Simulation summary

tetragonal NpOS (space group #129), neutral Vac_O center, simulation box of 24 atoms
functional: HSE12
net spin moment of the cell: 25.99 μB
largest spin moment on one atom: 2.764 μB

orthorhombic Cd₂InNaS₂Se₂ (space group #42)
functional: rMS-RPBEl
volume: 28.8 Å³ per atom

CdPaF6 (space group Fm-3m)
functional: r2SCAN
volume: 21.6 Å³ per atom

monoclinic Br₆CsLi₂U (space group #15)
functional: r2SCAN+U
formation energy: -1.79 eV per atom

TiTaO4 (space group I41md), (110) surface, ending in 2 O over TiTa
functional: r2SCAN+U
surface energy: 1.26 J/m²

Sc2GeSb2Te7 (space group P-3m1)
functional: LDA
bulk modulus: 36 GPa

cubic ordered Zn₀.₇₅Cd₀.₂₅ (space group #221)
functional: r2SCAN
density: 7.877 g/cm³
mean distance to the nearest neighbour: 2.844 Å
lattice constant a: 4.022 Å
mean distance from the Zn site to its 12 nearest neighbours: 2.844 Å

tetragonal NbNi₂ (space group #139), (001) surface, 15.6 Å thick
functional: WC
remark: doubtful: it includes the strain energy of another functional's geometry
surface energy: 2.65 J/m²

tetragonal AuCaCuSi₂ (space group #119)
functional: MACE-MPA-0 (machine-learned potential)
elastic constant C44: 46.12 GPa
Poisson's ratio (Hill average): 0.308
longitudinal speed of sound in a polycrystal: 4.694 km/s
transverse speed of sound in a polycrystal: 2.471 km/s
elastic Debye temperature: 314.6 K

TiOCl (space group Pmmn)
functional: r2SCAN0
computed band gap: 3.56 eV
experimental value: band gap 1.8 eV (bulk)

tetragonal Fe₃Rh₄Sc (space group #123)
functional: r2SCAN
states at the Fermi level per eV per atom of its element (Sc 3d): 0.30
states at the Fermi level per eV per atom of its element (Fe 3d): 1.13
states at the Fermi level per eV per atom of its element (Rh 4d): 0.28

trigonal AgCl₆KTc (space group #163)
functional: r2SCAN+rVV10
energy above hull: 50 meV/atom
cohesive energy: 3.33 eV/atom
density: 3.08 g/cm³

monoclinic CCu₃LaO₅ (space group #12)
functional: r2SCAN+rVV10
volume: 13.3 Å³ per atom

Al₂O₃–AgPt interface
functional: r2SCAN
remark: a learned potential made the glass; this method failed a lab check: effective work function on HfO₂
effective work function: 4.36 eV

cubic B₆O₁₃Zn₄ (space group #217), C_O center, 2a site at (0, 0, 0)
functional: HSE06
remark: further charges may be stable
transition level above valence band (0/-1): 2.53 eV
transition level below conduction band (0/-1): 2.95 eV
transition level above valence band (-1/-2): 4.06 eV
transition level below conduction band (-1/-2): 1.42 eV

Rb5AuP2 (space group P63/mmc)
functional: r2SCAN+rVV10
energy above hull: 0.0 meV/atom
cohesive energy: 2.33 eV/atom
density: 4.02 g/cm³
formation energy with spin-orbit coupling: -0.452 eV/atom

TiNb3N4 (space group Pm-3m)
functional: r2SCAN
remark: has imaginary modes
most imaginary phonon frequency: -199 cm-1
highest phonon frequency: 607 cm-1

orthorhombic Ga₂O₅Pb (space group #63)
functional: r2SCAN
electrons per atom (filled shells, Pb 6s): 0.9
band centre from the valence band top (filled shells, Pb 6s): -6.99 eV
electrons per atom (filled shells, Pb 6p): 0.9
band centre from the valence band top (filled shells, Pb 6p): -3.26 eV
electrons per atom (filled shells, Ga 4s): 0.5
band centre from the valence band top (filled shells, Ga 4s): -5.38 eV

orthorhombic Cs₂Hg₃S₄ (space group #72)
functional: PBE
volume: 31.4 Å³ per atom
experimental value: volume 29.19 Å³/atom (293 K, diffraction)

LaIr2Al10 (space group Cmcm)
functional: r2SCAN
plasma frequency: 2.57 eV
rms Fermi velocity: 3.58 ×10⁵ m/s
resistivity times mean free path: 29.8 ×10⁻¹⁶ Ω m²
lowest plasma frequency: 2.38 eV
highest plasma frequency: 2.84 eV
resistivity times mean free path along best axis: 22.9 ×10⁻¹⁶ Ω m²

Y4SnN2S (space group P-6m2), Se substituting for S, 1 in 4
functional: SOGGA
remark: doubtful: it includes the strain energy of another functional's geometry
substitution energy: 0.70 eV

hexagonal As₂In₂Sr (space group #194)
functional: PBEsol
volume: 27.9 Å³ per atom

triclinic Au₂Cl₂S (space group #2)
functional: HSE06
computed band gap: 0.49 eV

CuPd(110) deposited on NaF(001)
functional: r2SCAN+rVV10
spacing: 2.67 Å

rhombohedral Ge₂MnTe₄ (space group #166)
functional: r2SCAN+rVV10
rms displacement along one axis at 298 K (Mn): 0.106 Å
rms displacement along one axis at 298 K (Ge): 0.122 Å
rms displacement along one axis at 298 K (Te): 0.111 Å

tetragonal Ga₂IrLi₂Nb₂Os (space group #115)
functional: r2SCAN
interband ε2 (0.5 eV): 12
interband ε2 (0.75 eV): 3.8
interband ε2 (1 eV): 1.5
interband ε2 (1.25 eV): 1.9
interband ε2 (1.5 eV): 6.1
interband ε2 (2 eV): 20

monoclinic N₃PSi (space group #9)
functional: r2SCAN shifted to the HSE06 gap
refractive index at long wavelengths: 1.94
electronic permittivity: 3.77
refractive index at 589 nm: 1.97
birefringence at long wavelengths: 0.095
birefringence at 589 nm: 0.106
Abbe number: 48

monoclinic GeLu₂O₅ (space group #14)
functional: r2SCAN
percent change of axes for 1 percent of volume (a): 0.43
percent change of axes for 1 percent of volume (b): 0.06
percent change of axes for 1 percent of volume (c): 0.53

Mg2Ru5GaP2 (space group P4/mbm)
functional: r2SCAN
shear modulus: 94.5 GPa
Young's modulus: 243 GPa
Poisson ratio: 0.29
density: 7.99 g/cm³
hydrostatic bulk modulus: 189 GPa
universal anisotropy index: 0.09

orthorhombic PdRh₅Zn₆ (space group #65)
functional: r2SCAN
absorption of a small sphere in water (400 to 700 nm): 19 μm²/μm³
absorption of a small sphere in water (700 to 1350 nm): 7.5 μm²/μm³

MgNi3S4 (space group P-43m), on the lattice of MnNi3S4
functional: MACE-MPA-0 (machine-learned potential)
lowest optical phonon at the zone centre (negative if imaginary): 84.35 cm⁻¹

Ag2MgGeO4 (space group I-4)
functional: r2SCAN
density: 5.69 g/cm³
energy above competing phases: 44 meV/atom
cohesive energy: 4.30 eV/atom